First-principles data

an independent-particle absorption spectrum (r2SCAN+rVV10, shifted to HSE06's gap) run on Li2AuAlAs2 in Ibam, gap: HSE06, wavelength: 589, thickness: 500 finished: calculated height of the onset of absorption above the band gap = 0.07 eV, refractive index at 589 nm = 3.96, birefringence at 589 nm = 0.504
r2SCAN meta-GGA run on Mg₄Mn₂As₂Te₃ in I4̄m2, no. 119 finished: density = 3.98 g/cm³, cohesive energy = 3.16 eV/atom
AM05 run on vacancy-ordered double perovskite Cs₂SnCl₆ finished: volume = 33.8 Å³ per atom [lab value: volume = 30.97 Å³/atom (diffraction)]
r2SCAN meta-GGA run on LiPt2In in I4/mmm finished: resistivity at 300 K = 4.2 μΩ cm